Calculated properties

## Zn2CdSSe2 (space group P3m1), pressure: 1.5 GPa
DFT-PBEsol results
remark: doubtful
static dielectric constant: 10

## La2O2(C4O4) (space group C2/m)
r2SCAN+rVV10 results
static dielectric constant: 12

## PaLaO4 (space group I41/amd)
DFT (r2SCAN) results
static dielectric constant: 28

## Ca2TlAsTe4 (space group Cm)
r2SCAN+rVV10 results
static dielectric constant: 88

## indium oxide (In2O3) (space group Pbcn)
DFT (r2SCAN) results
static dielectric constant: 14

## thallium bismuth selenide (TlBiSe2) (space group R-3m)
r2SCAN+rVV10 results
static dielectric constant: 85

## Bi2GeTe4 (space group R-3m)
r2SCAN+rVV10 results
static dielectric constant: 223

## AgCs5Cl4 (space group P4/mmm)
DFT (r2SCAN) results
static dielectric constant: 8

## ordered BaZr0.5Ti0.5O3 (space group Fm-3m)
DFT-PBEsol results
static dielectric constant: 119

## PdBaS2 (space group Cmcm)
DFT (r2SCAN) results
static dielectric constant: 23

## sodium beryllium phosphate (NaBePO4) (space group P21/c)
r2SCAN+rVV10 results
static dielectric constant: 5

## TiHf2S6 (space group P-31m)
r2SCAN+rVV10 results
static dielectric constant: 40

## Li4(BH4)Cl3 (space group Cmc21)
DFT (r2SCAN) results
static dielectric constant: 5

## MoO2Br2 (space group Cc)
r2SCAN+D4 results
static dielectric constant: 7

## neodymium oxybromide (NdOBr) (space group P4/nmm)
r2SCAN+D4 results
static dielectric constant: 12

## 3R-copper aluminum oxide, pressure: 4 GPa
DFT-PBEsol results
static dielectric constant: 9
lab value: CuAlO2 (R-3m) at ambient pressure: static permittivity 5.5 (single crystal, along c, polarized infrared reflectance)

## cubic potassium hexafluorosilicate (space group Fm-3m)
DFT (r2SCAN) results
static dielectric constant: 5

## Au2KP (space group P4/nmm)
r2SCAN+rVV10 results
static dielectric constant: 15

## TbInTa2O8 (space group P2)
DFT (r2SCAN) results
static dielectric constant: 19

## Ag3NaCl4 (space group P-43m)
DFT-PBE results
static dielectric constant: 6

## Be2MgN2 (space group P-3m1)
DFT (r2SCAN) results
static dielectric constant: 12

## Ba2NdAlO5 (space group P21)
DFT (r2SCAN) results
static dielectric constant: 22

## Y2AsO4N3 (space group C2)
r2SCAN+rVV10 results
static dielectric constant: 12

## ZnSr2P2 (space group I4/mmm)
DFT-PBEsol results
remark: doubtful
static dielectric constant: 14